According to DFT-r2SCAN, Ti3Pd3Ge2Si (space group #189) has a bulk modulus B of 169 GPa.

At the r²SCAN+D4 level, orthorhombic SiS2 shows a bulk modulus B of 16 GPa.

According to DFT-r2SCAN, LaFe2Sn (space group #194) (remark: doubtful) has a bulk modulus B of 72 GPa.

At the r²SCAN+rVV10 level, Cs2ZrSnTe4 (space group P2/c) shows a bulk modulus B of 30 GPa.

At the DFT-r2SCAN level, Ta3Ni2Ge (space group #227) shows a bulk modulus B of 213 GPa.

At the DFT-r2SCAN level, Pd6AuTe (space group #225) shows a bulk modulus B of 162 GPa.

According to r²SCAN+rVV10, Hf3Ni3Bi3Sb (space group #161) has a bulk modulus B of 125 GPa.

At the r²SCAN+U level, Cr3VO6 (space group #146) shows a bulk modulus B of 231 GPa.

In experiments on EuVO4 (I41/amd), the bulk modulus is 119 GPa (powder, high-pressure X-ray diffraction in methanol-ethanol-water). According to DFT-r2SCAN, EuVO4 (space group #141) has a bulk modulus B of 124 GPa.

At the DFT-r2SCAN level, Y2ScHfN4 (space group #10) shows a bulk modulus B of 206 GPa.

At the PET-OMAD-S+D3(BJ) (machine-learned potential) level, InSbSeTe2 (space group #160) shows a bulk modulus B of 47 GPa.

At the SevenNet-0+D3(BJ) (machine-learned potential) level, Au2CdSiSe2Te2 (space group #5) shows a bulk modulus B of 42 GPa.

According to DFT-r2SCAN, Lu4Os7Ge6 (space group #229) has a bulk modulus B of 188 GPa.

At the DFT-r2SCAN level, Fe4CoIr5 (space group Pmmm) shows a bulk modulus B of 253 GPa.

According to DFT-r2SCAN, WPt3Zn2 (space group #123) has a bulk modulus B of 221 GPa.

At the DFT-r2SCAN level, Ca8In2Bi (space group #12) shows a bulk modulus B of 25 GPa.